DFT results

According to r2SCAN+rVV10, La2Te(103) [I4/mmm, no. 139] (half a layer of La termination above Te) has a workfunction of 3.3 eV. At the r2SCAN level, Sr3Pt4Si2(100) [C2/m, no. 12] (Sr termination above PtSi) shows a workfunction of 2.9 eV. At the r2SCAN level, chalcopyrite zinc tin nitride(101) [I-42d, no. 122] (half a layer of N termination above Zn, N and Sn) shows a workfunction of 5.8 eV. In the lab, ZnSnN2 (Pna21) shows a work function of 4.04 eV (film, (001) face, UPS). According to r2SCAN, NiIr2F9(10-10) [P321, no. 150] (F termination above F and IrF2) has a workfunction of 7.1 eV. At the r2SCAN level, the (210) surface of Nb3Ru5B2 [P4/mbm] (ending in Ru2B2 over Ru) shows a workfunction of 4.6 eV. According to r2SCAN+D3(BJ), LaAgSb2(100) [P4/nmm, no. 129] (slab thickness = 8.8 Å) (remark: doubtful) has a workfunction of 3.9 eV. At the r2SCAN level, Li6Nb2O7(1-20) [P-1, no. 2] (Li termination above Li4Nb2O7) shows a workfunction of 1.9 eV. At the r2SCAN level, Rb2PtCd(100) [Cmcm, no. 63] shows a workfunction of 1.6 eV.